At the r²SCAN level, a film with its surfaces parallel to the (110) planes of PdCuZnAl (thickness of about 11 Å, with substitution of the outermost Al by Sn) shows a density of states N(E) averaged over approximately E_F ± 0.2 eV of 0.284 states/eV per atom.

At the r²SCAN+rVV10 with HSE06 band edges level, carbon replacing phosphorus (CP) in Sr3P4 (space group Fdd2) (Wyckoff position 16b at (0.08, 0.5, 1.0)) shows a number of unpaired spins in charge state +1 of 0.00, a number of unpaired spins in charge state 0 of 1 and a number of unpaired spins in charge state -1 of 0.00.

According to r²SCAN+rVV10, hole self-trapping in YGaS3 (space group Ama2) has an E_trap of 0.09 eV, a trap level above the valence band edge of 0.60 eV and a lattice distortion energy of 0.51 eV.

At the r²SCAN+rVV10 level, Co2C (space group Pnnm) shows a volume of 8.8 Å³/atom. Measurements on it find a volume of 9.38 Å³/atom (diffraction).

According to HSE06 + spin-orbit coupling, conduction-band electrons in monoclinic Li2TiO3 has an absolute Seebeck coefficient S(T = 900 K) at doping level N = 1e+18 cm⁻³ of -809 μV/K, an absolute Seebeck coefficient S(T = 900 K) at doping level N = 1e+19 cm⁻³ of -611 μV/K, an absolute Seebeck coefficient S(T = 900 K) at doping level N = 1e+20 cm⁻³ of -413 μV/K and an absolute Seebeck coefficient S(T = 900 K) at doping level N = 1e+21 cm⁻³ of -222 μV/K.

According to r²SCAN+U, TlCaCrF6 (space group Imma) has an E_hull of 40 meV/atom, a density of 4.89 g cm⁻³ and a ΔE_f with SOC of -3.174 eV atom⁻¹.

According to r²SCAN, Ba3SrGa2 (space group Pmc21) has a total magnetic moment per atom of 0.00 μB per atom.

At the r²SCAN+U level, Li2Cr3(P2O7)2 (space group P-1) shows an E_hull of 58 meV/atom and a density of 3.29 g cm⁻³.

At the r²SCAN+U level, Ag2FeO4 (space group Fddd) shows a 4d-projected electron count per Ag site in the occupied bands of 9.3, a centre of gravity of the occupied Ag 4d states with respect to the Fermi energy of -3.87 eV, a 3d-projected electron count per Fe site in the occupied bands of 5.7, a centre of gravity of the occupied Fe 3d states with respect to the Fermi energy of -5.59 eV, a 2p-projected electron count per O site in the occupied bands of 5.0 and a centre of gravity of the occupied O 2p states with respect to the Fermi energy of -3.32 eV.

At the r²SCAN+DMFT at 600 K, paramagnetic level, NiAl3O6 (space group P1) (double counting: following, bands: r2scan, kelvin: 600) shows a DMFT long-time local moment along one axis in the paramagnetic state, maximum over sites of 0.96 μB and a largest unscreened (instantaneous) local moment along one axis within DMFT of 1.30 μB.

According to r²SCAN shifted to the HSE06 gap, K2SeO4 (space group Fddd) has a refractive index at 589 nm for light polarized along a of 1.57, a n_b(589 nm) of 1.58 and a c-axis refractive index at 589 nm of 1.56. Measurements on K2SeO4 (Pnma) find a refractive index of 1.535 (at 589 nm, least principal value). Measurements on K2SeO4 (orthorhombic, Pnma) find a refractive index of 1.5576 (single crystal, at 434 nm, greatest principal value).

According to r²SCAN with HSE06 band edges, InAlP2(001) with a PdGe overlayer (remark: this method failed a lab check: a barrier's change between two contacts on one III–V crystal; this method failed a lab check: a barrier's change between two nitrides or other such compounds on Si or Ge) has a Schottky barrier Φ_n of 1.39 eV and a Schottky barrier Φ_p of 0.839 eV.

At the r²SCAN+rVV10 level, Ag3InHfTe4 (space group P-43m) shows an electric field gradient (EFG) V_zz at silver nuclei of -2.82 ×10²¹ V/m², an asymmetry parameter of the electric field gradient at Ag of 0.00, an electric field gradient (EFG) V_zz at indium nuclei of 0.00 ×10²¹ V/m², an electric field gradient (EFG) V_zz at hafnium nuclei of 0.00 ×10²¹ V/m², an electric field gradient (EFG) V_zz at tellurium nuclei of -8.30 ×10²¹ V/m² and an asymmetry parameter of the electric field gradient at Te of 0.00.

According to r²SCAN+U, CsTl2UCl6 (space group R3) has an opposite-spin valence band edge below the VBM of 2.44 eV and a CBM offset between the two spin channels of 0.04 eV.

At the r²SCAN level, Sc2Au2Zn (space group P4/mbm) shows a 3d-projected electron count per Sc site in the occupied bands of 2.0, a centre of gravity of the occupied Sc 3d states with respect to the Fermi energy of -2.26 eV, a 5d-projected electron count per Au site in the occupied bands of 9.6, a centre of gravity of the occupied Au 5d states with respect to the Fermi energy of -5.37 eV, a 3d-projected electron count per Zn site in the occupied bands of 10 and a centre of gravity of the occupied Zn 3d states with respect to the Fermi energy of -7.19 eV.

According to r²SCAN+rVV10, C12H8Cl3NO2S (space group P-1) has a hole effective mass at 15 degrees from the direction perpendicular to the ab plane of 4.8 m0, a hole mass along an axis tilted 27° from [1−10] of 7.1 m0 and a hole mass along an axis tilted 5° from [110] of 36 m0.

According to HSE06, NbW3 (space group P4/mmm) has a Debye characteristic temperature from elastic data of 371.0 K.

According to r²SCAN+U, gillespite-type SrCrSi4O10 has a highest phonon frequency ω_max of 1283 cm⁻¹, a ⟨ω_ph⟩ of 494 cm⁻¹, a Debye temperature from the first moment of the phonon density of states of 947 K, a max. phononic bandgap width of 200 cm⁻¹, an E_ZPE of 91.9 meV/atom and a c_v at 298 K of 0.628 J/g·K.

At the r²SCAN+rVV10 level, C5H10N2O6 (space group P21) shows a 2p-projected electron count per C site in the occupied bands of 2.2, a DOS-weighted average of E − E_VBM over occupied C 2p states of -5.37 eV, a 1s-projected electron count per H site in the occupied bands of 0.5, a DOS-weighted average of E − E_VBM over occupied H 1s states of -6.34 eV, a 2p-projected electron count per O site in the occupied bands of 4.7 and a DOS-weighted average of E − E_VBM over occupied O 2p states of -3.41 eV.

At the r²SCAN level, Ru6GaAl5 (space group Immm) shows a plasma frequency ω_p of 6.73 eV, a root-mean-square Fermi velocity of 5.41 ×10⁵ m/s, an interconnect figure of merit ρλ of 6.57 ×10⁻¹⁶ Ω m², a min. plasma freq. of 6.51 eV, a maximum plasma frequency of 7.02 eV and a ρ_0λ along the best axis of 6.24 ×10⁻¹⁶ Ω m².

According to r²SCAN, AuVF6 (space group R-3) (+2% uniaxial strain along [0001]) has a computed energy band gap of 0.71 eV.

At the GAM level, Mg3Cd3S4Se2 (space group P3m1) (+3% biaxial strain in the (0001) plane) shows an average electron effective mass of 0.19 m0.

According to r²SCAN+rVV10, non-crystalline Al0.65Si0.35OxNy (N/(N+O) = 0.2) (remark: a learned potential made the glass) has a harmonic vibrational heat capacity per unit mass at 500 K of 0.996 J/g·K and a harmonic vibrational heat capacity per unit mass at 600 K of 1.06 J/g·K.

According to r²SCAN+D4, IrSbTe (space group P213) has a m_h* along the lightest direction of 0.32 m0, a m_h* along the heaviest direction of 0.32 m0, a hole density-of-states effective mass of 1.82 m0, a separation ΔE between the top valence band and the next lower band at the hole band edge of 0.66 eV, a smallest energy separation to the next band among states near the valence band maximum of 0.36 eV and a depth of the highest opposite-spin valence state below the valence band maximum of 0.00 eV.